triclinic Nb2Se9 (P-1, triclinic) / r²SCAN+rVV10 / magnetization M 0.00 Bohr magnetons per atom
Ca2Rh4CuAs3 (P-4m2) / DFT-r2SCAN / electric field gradient Vzz at Ca 0.63 ×10²¹ V/m² / Ca quadrupolar asymmetry parameter ηQ 0.79 / magnitude of CQ(Ca) 0.620 MHz / highest zero-field quadrupole resonance frequency of the Ca nuclei 0.124 MHz / electric field gradient Vzz at Cu -0.56 ×10²¹ V/m² / Cu quadrupolar asymmetry parameter ηQ 0.00
monoclinic Li2GaMnSe4 (P2/m, monoclinic), antiferromagnetic order between adjacent (001) planes / N12 / electronic density of states near the Fermi level (within about 0.4 eV) 0.398 states/eV per atom / maximum atom-resolved spin moment 3.259 Bohr magnetons
Ca4AuSn3 (Pmm2) / DFT-r2SCAN / mean ε2 over 800–2500 nm (interband only, no Drude term) 16
monoclinic Ba2Sr2Pd3 (C2/m, monoclinic) / DFT-r2SCAN / elastic constant C44 20.0 GPa / elastic constant C55 10.0 GPa / elastic constant C66 7.1 GPa / elastic constant C15 3.4 GPa / elastic constant C25 0.2 GPa / elastic constant C35 -10.3 GPa
FeCoNi3 (Cmcm) / DFT-r2SCAN / smallest cobalt–cobalt separation d_min 2.44 Å / smallest nickel–nickel separation d_min 2.45 Å / distance between the nearest iron and cobalt atoms 2.47 Å
Li2Tl2STeSe2 (P1) / DFT-PBEsol / electron band mass 0.16 m_e
TaWMn4 (P-3m1) / DFT-r2SCAN / average net Bader charge per Ta atom 0.71 e / average net Bader charge per W atom -0.11 e / average net Bader charge per Mn atom -0.15 e
orthorhombic Sr3Ag9Ga2 (Immm, orthorhombic) / DFT-r2SCAN / average net Bader charge per Sr atom 1.40 e / average net Bader charge per Ag atom -0.46 e / average net Bader charge per Ga atom -0.05 e
orthorhombic Y2NiSiO6 (Pnma, orthorhombic) / r²SCAN+U / ΔEf -3.14 eV atom⁻¹
BaMoO3(111) [Pm-3m]/CaSnO3(0001) [R-3] / r²SCAN+rVV10 (remark: this method failed a lab check: work of separation) / ideal work of separation (W_sep) 2.63 J/m²
hexagonal Sc3Zr3NiTe2 (P-62m, hexagonal) / DFT-r2SCAN / relative change in magnetic moment per unit volumetric strain, (dM/M)/(dV/V) 6.53 / bulk modulus (K) 101 GPa
Cs2In2As2S, (110) film, about 12 Å thick (on the ordered crystal's own axes) / DFT (LDA) / computed minimum direct energy gap 1.140 eV
triclinic SrTeSe2 (P1, triclinic) / r²SCAN+rVV10 shifted to the HSE06 gap / computed absorption onset relative to the band gap 0.29 eV / photon energy hν at the 10 per micron onset of direct absorption 1.36 eV / α_direct at λ = 589 nm 35 per μm / ideal solar conversion efficiency of a 0.5 micron thick PV cell without phonon-assisted absorption 22.8 %
hexagonal La2Mn3Cu9As7 (P-6, hexagonal) / DFT-r2SCAN / interband ε2 at 3 eV 16 / interband ε2 at 5 eV 8.2
Gd3WO6Cl3 (P63/m) / DFT-r2SCAN / computed band gap 3.20 eV [observed: optical gap = 3.65 eV (powder, diffuse reflectance)]
C6H8N2O2 (P21/c), at 2 GPa / DD-RSH-CAM / computed minimum direct energy gap 4.600 eV
tetragonal Sc2Pd9In (P4/mmm, tetragonal) / DFT-r2SCAN / average net Bader charge per Sc atom 1.66 e / average net Bader charge per Pd atom -0.46 e / average net Bader charge per In atom 0.83 e
Ti2Pd2SnGe (Pm) / DFT-r2SCAN / computed band gap 0.62 eV
tetragonal TaCuAu4 (P4/mmm, tetragonal) / DFT-r2SCAN / density of states at the Fermi energy 0.45 per eV per atom
amorphous Y29Hf28Al25La18 oxide / r²SCAN+rVV10 (remark: a learned potential made the glass) / mass per unit volume 6.208 g/cm^3 / tensile modulus 110.250 GPa / cation coordination number (mean) 5.883 / mean bond length ⟨d⟩ 2.191 Å / energy of formation ΔEf -3.658 eV atom⁻¹
K(NH3)2I (C2/c) / r²SCAN+rVV10 / magnitude of CQ(N) 3.76 MHz / highest zero-field quadrupole resonance frequency of the N nuclei 2.84 MHz / electric field gradient Vzz at I 4.96 ×10²¹ V/m² / I quadrupolar asymmetry parameter ηQ 0.02 / magnitude of CQ(I) 82.5 MHz / highest zero-field quadrupole resonance frequency of the I nuclei 24.8 MHz
ZrSi2 on F-terminated diamond(001) / DFT-r2SCAN / γ_int -2.46 J/m²
YNi2Zn4 (I4/mmm) / HISS / electronic density of states near the Fermi level (within about 0.2 eV) 0.352 states/eV per atom
rhombohedral Ba2Au6SnSi (R-3m, rhombohedral) / DFT-r2SCAN / Ba 5d partial density of states at the Fermi level per eV per Ba atom 0.53 / Au 5d partial density of states at the Fermi level per eV per Au atom 0.074 / Sn 5s partial density of states at the Fermi level per eV per Sn atom 0.064 / Sn 5p partial density of states at the Fermi level per eV per Sn atom 0.42 / Si 3p partial density of states at the Fermi level per eV per Si atom 0.41
rhombohedral CaGeF6 (R-3, rhombohedral), electron transport / r²SCAN + spin-orbit coupling / S at carrier concentration 1e+18 cm⁻³ and T = 900 K -588 μV K⁻¹ / S at carrier concentration 1e+19 cm⁻³ and T = 900 K -390 μV K⁻¹ / S at carrier concentration 1e+20 cm⁻³ and T = 900 K -201 μV K⁻¹ / S at carrier concentration 1e+21 cm⁻³ and T = 900 K -62 μV K⁻¹
Pt on SiGe(110) / r²SCAN with HSE06 band edges / Schottky barrier height for electrons 0.93 eV / Schottky barrier height for holes 0.10 eV
In2GeSTe2 (I4mm), (110) surface, 8.9 Å film / DFT-r2SCAN / ⟨dNN⟩ 2.728 Å / separation of the film's two opposite outermost atomic planes 6.728 Å / shortest nearest-neighbor distance 2.319 Å
beta-lithium orthotantalate (C2/c, monoclinic), F dopant on an O site, at (0.2, 0.12, 0.37), Wyckoff 8f, defect E_form minimized over allowed chemical potentials / r²SCAN with HSE06 band edges (remark: further charges may be stable) / formation energy at the VBM for charge state +1 -3.51 eV / formation energy at the VBM for charge state 0 0.99 eV / formation energy at the VBM for charge state -1 6.49 eV
β-Ga2Se3 (Cc), Ga and Se on each other's sites, charge: 0 / DFT-r2SCAN / site-exchange energy for two neighboring atoms 3.76 eV
monoclinic Ca3Mg2Ag4 (C2/m, monoclinic) / DFT-r2SCAN / T_lum (film thickness 10 nm) 45 % / hyperbolic bandwidth 0.00 eV / mean ε2 over 800–2500 nm (interband only, no Drude term) 30
rhombohedral HgZn3Se2Te2 (R3m, rhombohedral) / DFT-PBEsol / lowest Γ-point phonon frequency excluding acoustic modes (imaginary reported as negative) 19.89 cm-1